Computed values

Crystal, Space group, Case, Method, Remark, Result, expt.
bismuth gallium nitride BiGaN2, P-4m2, -, DFT-LDA, -, ΔH_f 0.22 eV/atom, -
ordered InSe0.5S0.5, P3m1, "sheet, 3 monolayers", revPBE+D3(BJ), doubtful, conduction band minimum below the vacuum level 4.70 eV, -
lithium aluminum molybdate, R-3, -, r2SCAN+U, -, ΔH_f -2.27 eV/atom, -
intermetallic MgMnRh2, Fm-3m, -, r²SCAN, -, cell volume per atom 14.2 Å3/atom, -
rock-salt barium sulfide, -, -2% (001) biaxial strain, GGA-PBEsol, -, ρ_calc 4.565 g/cm³; average nearest-neighbour interatomic distance 3.107 Å; shortest bond length from S to its first coordination sphere 3.107 Å; longest S bond length in the first coordination shell 3.191 Å; relative change in the (001) interplanar spacing 0.650 %, unstrained BaS (Fm-3m): density = 4.25 g/cm³
Na3Sm2(BO3)3, C2, -, r²SCAN, 4f moments left out, magnetic moment per atom 0.00 μ_B/atom, -
calcium rhodium silicide Ca2RhSi2, C2/m, (20-1) slab, r²SCAN, -, work function Φ 2.32 eV, -
AgHS, P4_1, -, r2SCANh, -, calculated E_g 2.70 eV, -
Sr2BiSbO6, P2_1/c, -, r²SCAN, -, conduction-band effective mass 0.48 mₑ, -
cesium cobalt manganese oxide CsCoMnO4, R3, -, r2SCAN+U, -, cell volume per atom 18.9 Å3/atom, -
Ca(BF4)2, I4/m, -, "r2SCAN, of the electrons alone, at long wavelengths", -, birefringence magnitude 0.001; optical index n 1.321, "Ca(BF4)2 (Pbca): size of the birefringence = 0.002 (single crystal, at 589 nm), refractive index = 1.36 (single crystal, at 589 nm, middle principal value)"
Ti2In5, P4/mbm, -, r2SCAN+rVV10, -, "intraband plasma frequency maximised over crystal directions 3.01 eV; ħω_p,max − ħω_p,min 1.21 eV", -
europium palladium hydride EuPdH2, P4/mmm, -, r²SCAN, -, calculated E_g 0.00 eV, -
zinc-blende ZnSe, F-43m, +2% biaxial strain in the (001) plane, MACE-MPA-0 (machine-learned potential), -, cell volume per atom 24.1 Å3/atom, unstrained ZnSe (F-43m): volume = 22.55 Å³/atom (diffraction)
ilmenite-type calcium metaplumbate, R-3, -, r²SCAN, -, ρ_calc 6.78 g/cm³; energy above the convex hull of competing phases -20 meV atom⁻¹; cohesive energy per atom 4.65 eV/atom, -
intermetallic TaNb2, Fd-3m, at the lattice parameters of TaV2, GGA-PBEsol, -, lowest optical phonon frequency at Γ (imaginary shown as negative) 150.4 cm-1; EPC constant λ 0.322; electron mean free path (EMFP) at 300 K 8.750 nm, -
thallium niobium sulfide Tl3NbS4, I-43m, -, r2SCAN+rVV10, -, ρ_calc 6.22 g/cm³; energy above the convex hull of competing phases -39 meV atom⁻¹; cohesive energy per atom 4.04 eV/atom, -
Cs2TlIrF6, Fm-3m, -, r²SCAN, -, cell volume per atom 20.0 Å3/atom, -
sodium lithium fluoride Na2LiF3, C2/m, -, GGA-PBEsol, -, high-frequency relative permittivity 1.95; frequency of the lowest Γ-point optical mode 138 cm-1; highest zone-centre vibrational frequency including the LO shift 497 cm-1; vibrational frequency of lithium moving in phase with its own copies 297 cm-1, -
YGaN2, P-4m2, +1.5% biaxial strain in the (110) plane, GGA-PBEsol, -, lattice constant a 3.447 Å; unit-cell parameter c 4.905 Å; ρ_calc 5.323 g/cm³; average nearest-neighbour interatomic distance 2.070 Å; shortest bond length from Ga to its first coordination sphere 2.021 Å; longest Ga bond length in the first coordination shell 2.021 Å, -
zirconium tantalum niobium nitride ZrTaNb2N4, P-6m2, -, r²SCAN, -, bulk modulus B 317 GPa, -
pyrite-type CdSe2, -, -, HSE, -, calculated minimum direct band gap 1.68 eV, -
gamma-titanium aluminide, -, pressurized to 20 GPa, EAM (force field), without LO-TO splitting, highest optical phonon frequency at Γ 380 cm-1, -
tetragonal spinel CaMn2O4, -, -, r2SCAN+U, -, ρ_calc 4.09 g/cm³; energy above the convex hull of competing phases 74 meV atom⁻¹, "CaMn2O4 (marokite, Pbcm): density = 4.64 g/cm³ (measured specific gravity)"
rhombohedral BiI3, R-3, -, an optimally tuned hybrid with spin-orbit coupling, -, calculated E_g 2.25 eV, "band gap = 1.73 eV (hexagonal, 298 K)"
KMoBr4, Cmcm, -, r2SCAN+rVV10, -, cell volume per atom 31.5 Å3/atom, -
NaHP2O6, Cc, -, r²SCAN, -, ρ_calc 2.31 g/cm³; energy above the convex hull of competing phases 33 meV atom⁻¹; cohesive energy per atom 4.84 eV/atom, -
thallium lutetium gallium sulfide TlLu2GaS4, R-3m, -, r²SCAN, -, conduction-band effective mass 1.10 mₑ, -
K2CdSiTe4, I-42m, -, r2SCAN+rVV10, -, magnetic moment per atom 0.00 μ_B/atom, -
lithium cyanamide, I4/mmm, -, PW91, -, directionally averaged hole effective mass (harmonic mean) 1.142 mₑ, -
ZrP2S6, P42/m, -, "diffusion Monte Carlo on cohesion (with LDA's fixed nodes, against r2SCAN)", -, DMC correction to E_coh 0.02 eV/atom, -
Na2SrSbH, Pmma, -, r2SCAN+rVV10, -, m_h* along the heaviest direction 1.77 mₑ; energy separation between the highest and second-highest valence bands at the VBM k-point 0.93 eV; smallest vertical gap to the next band up among states near the conduction band edge 0.29 eV; smallest separation ΔE_min to the next band for near-edge hole states 0.71 eV; energy separation between the CBM and the opposite-spin conduction band edge 0.00 eV; depth of the highest opposite-spin valence state below the valence band maximum 0.00 eV, -